tetragonal ZrSn$_{2}$CuN (#123); PBEsol (remark: without LO-TO splitting); highest-frequency Γ mode without LO–TO splitting 494 1/cm
orthorhombic ZrGeO$_{4}$ (#65), (001)-plane biaxial strain: +3%, cell clamped out of plane; r²SCAN; ε(0) 31
Sc2MnCuC (P4/mmm); r²SCAN; electronic density of states at the Fermi level N(E$_{F}$) 0.40 per eV per atom
(110) tetragonal Ca$_{5}$Zn$_{3}$ surface (#140), outermost layer Zn, subsurface Ca$_{4}$Zn$_{2}$; r²SCAN; E$_{vac}$ − E$_{F}$ 3.3 eV
tetragonal MoIr$_{2}$Cu (#123); PBEsol+SOC; electronic DOS in a window of about ±0.2 eV centered on the Fermi energy 0.891 states/eV per atom; mean magnitude of the group velocity on the Fermi surface 4.646 10⁵ m/s
triclinic AgGa(IO$_{3}$)$_{4}$ (#2); r2SCAN+rVV10; B$_{0}$ 46 GPa
rhombohedral Ca$_{3}$Ag$_{2}$Ga$_{7}$ (#166); r²SCAN; electronic density of states at the Fermi level N(E$_{F}$) 0.34 per eV per atom
AgBi5Te2 (R-3m), (0001) surface; r2SCAN+rVV10; surface energy σ 0.2 J/m^2
3C-SiC (#216), (B$_\text{Si}$ + B$_\text{Si}$) complex; HSE06; magnetic moment (q = 0) 0 Bohr magnetons; magnetic moment (q = -1) 1 Bohr magnetons; magnetic moment (q = -2) 0 Bohr magnetons
cubic SrIrP (#198), electrons; r2SCAN+SOC (remark: The undoped crystal's own electrons and holes change the coefficient by 10 μV/K or more up to 10²¹ per cm³ at 300 K, up to 10²¹ at 600 K and up to 10²¹ at 900 K, and the second set's often at heavier doping and lower temperature too. Those values, of which some even have their sign reversed, hang on the overlap, and on giving electrons and holes the same relaxation time. r2SCAN can close a real gap. HSE06 gives these bands no gap); Seebeck coefficient α for a doping density of 1e+18/cm³ at 600 K 6 μV/K; Seebeck coefficient α for a doping density of 1e+19/cm³ at 600 K 6 μV/K; Seebeck coefficient α for a doping density of 1e+20/cm³ at 600 K 6 μV/K; Seebeck coefficient α for a doping density of 1e+21/cm³ at 600 K 5 μV/K
monoclinic TlIn$_{2}$GaBr$_{4}$ (#10); r2SCAN+rVV10 shifted to the HSE06 gap; theoretical excess of the optical onset over the energy gap 0.17 eV; optical absorption edge at 10 μm⁻¹ (direct transitions only) 2.93 eV; direct optical absorption coefficient α at λ = 589 nm 2.8 per μm; maximum theoretical PV efficiency for a 0.5-micrometer-thick absorber (direct absorption only) 22.3 %
tetragonal Hf$_{3}$Ru$_{5}$B$_{2}$ (#127); r²SCAN; Fermi-level DOS projected onto Hf 5d orbitals (per eV per Hf atom) 0.45; Fermi-level DOS projected onto Ru 4d orbitals (per eV per Ru atom) 0.65; Fermi-level DOS projected onto B 2p orbitals (per eV per B atom) 0.20
Sr2Mg5Au3 (Cmc21); r²SCAN; electronic density of states at the Fermi level N(E$_{F}$) 0.52 per eV per atom
Pt₈DyP₂ (C2/m); r²SCAN; ω$_{p}$ 3.61 eV; root-mean-square Fermi velocity 4.44 ×10⁵ m/s; product of resistivity and mean free path 18.8 ×10⁻¹⁶ Ω m²; minimum plasma frequency 3.11 eV; maximum Drude plasma frequency 3.94 eV; electrical resistivity times electron mean free path (ρ·λ) for transport along the best axis 16.7 ×10⁻¹⁶ Ω m²
rhombohedral ScIn$_{2}$CrS$_{6}$ (#146); r²SCAN; C$_{11}$ 145 GPa; C$_{12}$ 67.4 GPa; C$_{13}$ 59.6 GPa; C$_{33}$ 128 GPa; C$_{44}$ 41.5 GPa; C$_{14}$ -3.4 GPa
tetragonal CuAlSe$_{2}$(101)/tetragonal CuBS$_{2}$(101) interface; r2SCAN+rVV10 with HSE06 band edges; valence band offset of the film with respect to the substrate 0.11 eV; conduction band offset of the film with respect to the substrate -0.32 eV
tetragonal AlCrRhO$_{6}$ (#102); r²SCAN; minimum chromium–oxygen bond distance d$_{min}$ 1.87 angstrom; minimum aluminum–oxygen bond distance d$_{min}$ 1.88 angstrom; minimum rhodium–oxygen bond distance d$_{min}$ 1.94 angstrom
tetradymite (Bi$_{2}$Te$_{2}$S), under uniaxial strain of -2% in the [11$\bar{2}$0] direction; HSE06; theoretical lowest direct bandgap 0.808 eV; vs measured: unstrained Bi2Te2S (R-3m): band gap 0.22 eV (polycrystal, from the Seebeck coefficient against temperature)
rhombohedral KAcMnWO$_{6}$ (#146); r²SCAN; maximum on-site magnetic moment 4.12 Bohr magnetons; magnetization 0.00 T; energy gain of the FM state over the most stable alternative spin configuration -20 meV per magnetic atom
monoclinic KUO$_{2}$(NO$_{3}$)$_{3}$ (#15); r2SCAN+SOC; spin-splitting energy ΔE (VB) 0.00 meV; coefficient α of the SOC-induced valence-band spin splitting 0.00 eV Å; conduction-band spin splitting 0.00 meV; conduction-band spin-splitting coefficient α 0.00 eV Å
LaRh2B2N (I4/mmm); r²SCAN; minimum boron–nitrogen bond distance d$_{min}$ 1.46 angstrom; minimum rhodium–boron bond distance d$_{min}$ 2.20 angstrom; minimum lanthanum–nitrogen bond distance d$_{min}$ 2.76 angstrom
tetragonal RhPt$_{7}$Bi$_{2}$Sb$_{2}$ (#139); r²SCAN; mean atoms-in-molecules (AIM) charge on Rh 0.34 e; mean atoms-in-molecules (AIM) charge on Pt -0.47 e; mean atoms-in-molecules (AIM) charge on Bi 0.68 e; mean atoms-in-molecules (AIM) charge on Sb 0.79 e
orthorhombic NbRh$_{2}$Pd$_{2}$ (#63); r²SCAN; interband imaginary permittivity ε″ at 3 eV 26; interband imaginary permittivity ε″ at 5 eV 7.2
ZnGa2SiAs4 (I-42m), As vacancy; r2SCAN with HSE06 band edges; (3-/2-) level relative to the valence band maximum 1.24 eV; (3-/2-) level's depth below the conduction band minimum 0.44 eV